Simulation summary

| Crystal | Space group | System | Method | Remark | Result | measured |
|---|---|---|---|---|---|---|
| ScInN2 | R3m | -1.5% biaxial strain in the (0001) plane | PET-MAD-S 1.6+D3(BJ) (machine-learned potential) | - | softest optical mode frequency at q = 0 (negative if unstable) 99.27 cm⁻¹; κ<sub>l</sub>,avg (300 K) 65.15 W m-1 K-1; κ<sub>L</sub> (⊥ c, 300 K) 75.64 W m-1 K-1; c-axis phonon thermal conductivity κ<sub>ph</sub> at T = 300 K 44.15 W m-1 K-1; direction-averaged lattice contribution to the thermal conductivity at 300 K with every element isotopically pure 65.47 W m-1 K-1 | - |
| P6/mmm AlB2(10-11) on Pnma Ni2Si(001), fit 4 | - | - | r2SCAN+rVV10 | - | work of interfacial separation 2.92 J/m^2; shortest interatomic distance across the interface 2.05 Å; contact potential difference Φ(film) − Φ(substrate) -0.405 eV | - |
| C<sub>5</sub>H<sub>6</sub>O<sub>3</sub> | P2<sub>1</sub>2<sub>1</sub>2<sub>1</sub>, orthorhombic | - | r2SCAN+rVV10 | - | 2p orbital population per C atom (occupied states) 2.6; centroid of the occupied C 2p PDOS (E<sub>VBM</sub> = 0) -4.37 eV; 1s orbital population per H atom (occupied states) 0.7; centroid of the occupied H 1s PDOS (E<sub>VBM</sub> = 0) -4.07 eV; 2p orbital population per O atom (occupied states) 4.5; centroid of the occupied O 2p PDOS (E<sub>VBM</sub> = 0) -3.20 eV | - |
| Sr2AgSi2 | C2/m | - | r2SCAN meta-GGA | - | elastic modulus c<sub>11</sub> 70.8 GPa; elastic modulus c<sub>12</sub> 37.0 GPa; elastic modulus c<sub>13</sub> 19.2 GPa; elastic modulus c<sub>22</sub> 88.4 GPa; elastic modulus c<sub>23</sub> 37.0 GPa; elastic modulus c<sub>33</sub> 86.7 GPa | - |
| monolayer α-In<sub>2</sub>Se<sub>3</sub> (octahedral In down) on a Ru (10-11) electrode | - | - | r2SCAN+rVV10 | the sheet didn't stay whole | unrelaxed work of separation W<sub>sep</sub> 3.282 J/m^2; interfacial spacing 1.775 Å; contact work function 5.115 eV; vacuum level shift on adding the 2D layer -0.914 eV | - |
| Y<sub>3</sub>MgN | Imma, orthorhombic | - | r2SCAN meta-GGA | - | mean atomic volume 23 Å3/atom | - |
| LaMn<sub>7</sub>O<sub>12</sub> | Im-3, cubic | at 6 GPa | HSE06 hybrid DFT | - | maximum site-projected spin moment 3.931 μ_B | LaMn7O12 (monoclinic quadruple perovskite I2/m, C2/m) at ambient pressure: ordered moment 3.86 μB (for Mn, 1.5 K, neutron powder diffraction) |
| TiNbSn<sub>2</sub> | Pmm2, orthorhombic | - | r2SCAN meta-GGA | - | net spin moment 0.0 μB per atom | - |
| Zr<sub>2</sub>Ti<sub>5</sub>NbCo<sub>2</sub> | P4/mbm, tetragonal | - | r2SCAN meta-GGA | - | absorptive part of the interband relative permittivity at 3 eV 20; absorptive part of the interband relative permittivity at 5 eV 8.3 | - |
| SrPtCu<sub>2</sub> | R3m, rhombohedral | - | r2SCAN meta-GGA | - | DOS at the Fermi level 0.37 per eV per atom | - |
| Co<sub>2</sub>NiSi | Fm-3m, cubic | - | r2SCAN meta-GGA | - | logarithmic derivative of the magnetic moment with respect to volume 1.27; modulus of hydrostatic compression 219 GPa | - |
| Zr<sub>6</sub>Fe<sub>7</sub> | R-3m, rhombohedral | - | r2SCAN meta-GGA | - | DOS at the Fermi level 0.63 per eV per atom | - |
| perovskite CsCaH<sub>3</sub> | - | - | r2SCAN meta-GGA | - | NN Ca–H separation 2.30 Å; NN Cs–H separation 3.25 Å | - |
| Sn3O4 | Pbam | (100) surface, 14.6 Å film | GGA-PBEsol | - | calculated energy gap 1.0 eV | bulk Sn3O4 (phase not stated): optical gap 2.73 eV (microwave-hydrothermal flower-like microspheres) |
| Ba<sub>4</sub>RhSb | C2/c, monoclinic | recoil-free γ-ray resonance absorption by antimony-121 | r2SCAN meta-GGA | - | Sb IS vs. InSb 0.93 mm/s | - |
| BiRh<sub>2</sub>Se<sub>2</sub> | P2<sub>1</sub>/m, monoclinic | - | r2SCAN meta-GGA | - | average QTAIM atomic volume of Bi 23.9 Å^3; average QTAIM atomic volume of Rh 16.7 Å^3; average QTAIM atomic volume of Se 24.2 Å^3 | - |